Crystal  Symmetry  System  Method  Remark  Result  expt.
CrLiRb2Br6  P-3m1  -  r²SCAN+U+rVV10  -  formation enthalpy -1.6 eV atom⁻¹  -
Co2NiPdN  P4/mmm  -  r2SCAN meta-GGA  -  bulk modulus K 215 GPa  -
Li2Ca5  C2/c  -  MACE-MPA-0 (machine-learned potential)  doubtful  bulk modulus K 15 GPa  -
ZnCdMg2O4  P3m1  (11-20) facet, thickness t = 5.0 Å  r2SCAN meta-GGA  -  E_vac − E_CBM 3.6 eV  -
La2UO6  P-3m1  (11-20) facet, thickness t = 5.9 Å  DFT (PBEsol)  -  specific surface energy 0.8 J/m2  -
ScAu2NiO6  C2/c  -  r²SCAN+U  -  Drude plasma frequency 1.51 eV; root mean square (RMS) electron velocity on the Fermi surface 1.93 ×10⁵ m/s; ρλ 45.9 ×10⁻¹⁶ Ω m²; min. plasma freq. 0.98 eV; maximum plasma frequency 2.15 eV; ρλ along the most favorable axis 28.2 ×10⁻¹⁶ Ω m²  -
Au2Ca3Sb  P-3m1  -  r2SCAN meta-GGA  -  imaginary part of the dielectric constant due to interband transitions at 3 eV 9.2; imaginary part of the dielectric constant due to interband transitions at 5 eV 4.3  -
Ti2MnSb3  P63/mmc  -  r2SCAN meta-GGA  -  average volume per atom 22 Å3/atom  -
hcp Au  -  -  r2SCAN meta-GGA  -  Au 5d PDOS at EF (states/eV/Au atom) 0.085  -
AlCoFrF6  Imma  -  r²SCAN+U shifted to the HSE06 gap  -  E_onset (direct absorption, α = 1/μm) 6.13 eV; calculated absorption threshold measured from the band-gap energy 0.95 eV; E_onset (direct absorption, α = 10/μm) 8.79 eV; α_direct at λ = 589 nm 0.00 per μm; ideal solar cell efficiency for a 0.5 μm thick absorber with direct absorption only 0.0 %  -
NS  P2_1/c  -  HSE06+D3  doubtful: a label or description may not fit the structure that was computed  cell parameter a 4.428 Å; unit-cell edge length b 4.815 Å; c-axis lattice parameter 7.357 Å; cell angle beta (conventional cell) 111.7 °  a = 4.485, b = 3.767, c = 8.452 Å (143 K, on the paper's own axes)
V4Ca3O13  C2/c  -  HSE06 hybrid DFT  -  calculated Eg 4.6 eV  -
SnP4O11  Cmce  -  r2SCAN meta-GGA  -  DOS effective mass md* of the conduction band 0.84 mₑ; electron effective density of states (Nc) at 300 K 1.9e+19 cm^-3; energy separation to the next conduction band 0.28 eV; effective mass of holes 7.0 mₑ; valence-band density-of-states effective mass 6.4 mₑ; effective density of states in the valence band at 300 K 4.1e+20 cm^-3  -
Rh2LaGeP  P4/nmm  -  r2SCAN meta-GGA  -  imaginary part of the dielectric constant due to interband transitions at 0.5 eV 55; imaginary part of the dielectric constant due to interband transitions at 0.75 eV 37; imaginary part of the dielectric constant due to interband transitions at 1 eV 38; imaginary part of the dielectric constant due to interband transitions at 1.25 eV 29; imaginary part of the dielectric constant due to interband transitions at 1.5 eV 18; imaginary part of the dielectric constant due to interband transitions at 2 eV 12  -
ZnSiP  Cm  -  r²SCAN+rVV10  -  imaginary part of the dielectric constant due to interband transitions at 3 eV 8.8; imaginary part of the dielectric constant due to interband transitions at 5 eV 18  -
AlMgCa2  P4/mmm  -  r2SCAN meta-GGA  -  average Ca Bader charge 1.24 e; average Mg Bader charge -0.59 e; average Al Bader charge -1.89 e  -
InAlSb2  R3m  Eu on In's site, in the growth that favours it most  r²SCAN+rVV10 with HSE06 band edges  further charges may be stable  defect formation energy at mid-gap 1.85 eV  -
In3Zr  I4/mmm  -  r2SCAN meta-GGA  -  volume-specific absorption cross-section σ_abs/V of a small sphere in H₂O (400–700 nm) 7.8 μm²/μm³; volume-specific absorption cross-section σ_abs/V of a small sphere in H₂O (700–1350 nm) 3.7 μm²/μm³  -
Au8Ag2Pd  C2/m  -  r2SCAN meta-GGA  -  stiffness matrix element C44 38.9 GPa; stiffness matrix element C55 19.7 GPa; stiffness matrix element C66 36.7 GPa; stiffness matrix element C15 -9.5 GPa; stiffness matrix element C25 -0.8 GPa; stiffness matrix element C35 8.9 GPa  -
IrCo4Fe  P4/mmm  -  r2SCAN meta-GGA  -  n(Fe 3d) per atom summed over filled states 6.7; occupied Fe 3d band center relative to the Fermi level -3.35 eV; n(Co 3d) per atom summed over filled states 7.7; occupied Co 3d band center relative to the Fermi level -3.18 eV; n(Ir 5d) per atom summed over filled states 8.1; occupied Ir 5d band center relative to the Fermi level -3.58 eV  -
InZnTiHf  P4mm  -  r2SCAN meta-GGA  -  indium electric field gradient (Vzz) -12.5 ×10²¹ V/m²; η of the EFG at In 0.00; magnitude of the In quadrupole coupling constant 234 MHz; maximum indium nuclear quadrupole resonance (NQR) frequency 39.0 MHz  -
CuAu3  Pm-3m  (221) surface  r2SCAN meta-GGA  -  workfunction 5.0 eV  -
Ga5Ag2  C2/m  -  r2SCAN meta-GGA  -  unscreened free-electron (Drude) plasma energy 7.75 eV; smallest principal Drude plasma energy ħω_p 7.38 eV; lowest plasmon frequency 13.08 eV; Q_LSP (−ε′/ε″) at 633 nm 1.0; solar-weighted absorptance of an optically thick sample 19 %; visible light transmission (VLT) through a 10 nm film 13 %  -
Al2CoFe  -  (110) surface slab, ~8 Å thick, outermost Co replaced by Ir  DFT (PBEsol)  -  workfunction 4.9 eV  -